Simulation summary

| Crystal | Symmetry | System | Functional | Result | lab value |
|---|---|---|---|---|---|
| body-centered tetragonal Sn | I4/mmm | - | GGA-PBEsol | V/N 26.3 Å³/atom | volume = 29.51 Å³/atom (diffraction) |
| Ag2GaBS4 | I-4 | (110) facet | r²SCAN | surface energy 0.70 J/m2 | - |
| Cmcm NiB(010) on P63/mmc Hf3Al3C5(0001) | - | - | r2SCAN+rVV10 | work of separation W_sep 3.23 J/m2; shortest nearest-neighbour distance across the interface 2.36 Å; work function of NiB minus that of Hf3Al3C5 1.89 eV | - |
| Fm-3m Au(111) on C2/m In2Ge2O7(010) | - | - | r2SCAN+rVV10 | shortest nearest-neighbour distance across the interface 2.33 Å; interface dipole potential step ΔV -0.10 eV | - |